crystal & symmetry & case & theory & remark & result & observed \\
\hline
Se$_{4}$Sn$_{2}$Zn & C2 & - & r²SCAN+rVV10 & - & elastic constant C$_{11}$ 50.6 GPa; elastic constant C$_{12}$ 22.9 GPa; elastic constant C$_{13}$ 17.5 GPa; elastic constant C$_{22}$ 28.9 GPa; elastic constant C$_{23}$ 26.1 GPa; elastic constant C$_{33}$ 95.2 GPa & - \\
manganese bismuth telluride & R-3m & - & B3LYP & it relaxed far from the starting structure & cell volume per atom 44.4 Å^3/atom & volume = 31.69 Å³/atom (diffraction) \\
CoIn$_{3}$Ir$_{2}$ & P-3m1 & keeping the CoNi$_{2}$In$_{3}$ lattice & MS1 & - & theoretical band gap 0.00 eV & - \\
Ni$_{2}$YZn$_{4}$ & I4/mmm & - & WC & - & DOS within ~0.2 eV of E$_{F}$ 0.489 states/eV per atom & - \\